Calculated properties

AM05 run on MgSnO2 [Imma, No. 74] (remark: doubtful) finished: hole eff. mass (directional harmonic avg.) = 1.233 m0
LDA run on Al3AsSb2 [P3m1, No. 156] finished: hole eff. mass (directional harmonic avg.) = 0.164 m0
LAK run on ordered In0.75Ga0.25N [R-3m, No. 166] (remark: doubtful) finished: hole eff. mass (directional harmonic avg.) = 0.638 m0
LDA run on CdPbS2 [P-4m2, No. 115], at the lattice parameters of CdHgS2 finished: hole eff. mass (directional harmonic avg.) = 0.606 m0
GGA-PBEsol run on GeSi9 [Cm], +1% uniaxial strain along [010] finished: hole eff. mass (directional harmonic avg.) = 0.207 m0, elastic strain energy = 1.002 meV/atom, tension-positive uniaxial stress = 1.561 GPa
MS2 run on tungsten disulfide (WS2) [P63/mmc, No. 194], (0001) biaxial strain, ε∥ = +3.6%, ε⊥ = 0 finished: hole eff. mass (directional harmonic avg.) = 0.549 m0 [measured: WS2 (single-layer 2H, P63/mmc): hole mass = 0.45 m_e (monolayer, doped, 85 K, ARPES)]
vdW-DF-cx run on RbCuMnS2 [I-4m2, No. 119] finished: hole eff. mass (directional harmonic avg.) = 1.151 m0, largest on-site spin moment = 3.724 μ_B
GFN1-xTB (tight binding) run on 6H-SiC [P63mc], +3% uniaxial strain along [0001], other dimensions held finished: hole eff. mass (directional harmonic avg.) = 0.989 m0, elastic strain energy = 13.60 meV/atom, tension-positive uniaxial stress = 12.56 GPa [measured: SiC (6H, P63mc): hole mass = 1 m_e (p-type, Hall measurements)]
GGA-PBEsol run on CsK2La3S6 [C2/m] (remark: doubtful) finished: hole eff. mass (directional harmonic avg.) = 0.756 m0
GGA-PBEsol run on K4HI3 [Pm-3m, No. 221] (remark: doubtful) finished: hole eff. mass (directional harmonic avg.) = 4.907 m0
GGA-PBEsol run on strontium hafnate (SrHfO3) [Imma, No. 74] (remark: doubtful) finished: hole eff. mass (directional harmonic avg.) = 2.246 m0
SCAN run on orthorhombic BaCl2 [Pnma] (remark: doubtful) finished: hole eff. mass (directional harmonic avg.) = 1.356 m0
GGA-PBE run on GaAlO3 [R3m, No. 160], (11-20) biaxial strain, ε = +1.6% finished: hole eff. mass (directional harmonic avg.) = 0.775 m0, elastic strain energy = 5.100 meV/atom, average in-plane stress (tensile positive) = 5.116 GPa
r²SCAN run on AuCu3OS [R3m, No. 160] finished: hole eff. mass (directional harmonic avg.) = 0.532 m0
LDA run on Zn5HgTe6 [P3m1, No. 156] finished: hole eff. mass (directional harmonic avg.) = 0.191 m0
GGA-PBE run on TlYS2 [R-3m, No. 166] finished: hole eff. mass (directional harmonic avg.) = 0.317 m0
GGA-PBEsol run on Cu2ScAlO4 [P-3m1], 1 + 1 superlattice (remark: doubtful) finished: hole eff. mass (directional harmonic avg.) = 1.297 m0
LDA run on zinc silicon nitride (ZnSiN2) [R-3m, No. 166], (0001) biaxial strain, ε∥ = +1.6%, ε⊥ = 0 finished: hole eff. mass (directional harmonic avg.) = 0.671 m0
GFN1-xTB (tight binding) run on cubic BAs [F-43m], +1.5% uniaxial strain along [111] finished: hole eff. mass (directional harmonic avg.) = 0.203 m0, elastic strain energy = 3.128 meV/atom, tension-positive uniaxial stress = 5.041 GPa
GFN1-xTB (tight binding) run on zinc-blende Si0.5Ge0.5, (001) biaxial strain, ε = -0.5% finished: hole eff. mass (directional harmonic avg.) = 0.211 m0, elastic strain energy = 0.421 meV/atom, average in-plane stress (tensile positive) = -0.583 GPa
LDA run on cubic potassium bismuthide, pressure: 1 GPa (remark: doubtful) finished: hole eff. mass (directional harmonic avg.) = 0.782 m0
GFN1-xTB (tight binding) run on rock-salt silver bromide finished: hole eff. mass (directional harmonic avg.) = 0.695 m0, isotropic shear modulus μ (Hill approximation) = 10.83 GPa, VRH Young's modulus = 30.49 GPa, elastic modulus C11 = 85.38 GPa, elastic modulus C12 = 39.50 GPa [measured: hole mass = 1.71 m_e (single crystal, polaron mass; one of two values from band anisotropy, cyclotron resonance), shear modulus = 9 GPa (rocksalt), Young's modulus = 25.3 GPa, C11 = 56.1 GPa (300 K), C12 = 33 GPa (single crystal, 293 K, ultrasonic)]
TASK run on zinc-blende ZnS [F-43m, No. 216], -1.5% [001] uniaxial strain finished: hole eff. mass (directional harmonic avg.) = 0.506 m0 [measured: unstrained ZnS (zincblende, F-43m): hole mass = 0.59 m_e (300 K)]
GGA-PBE run on Hf2SnS3O3, freestanding sheet finished: hole eff. mass (directional harmonic avg.) = 0.369 m0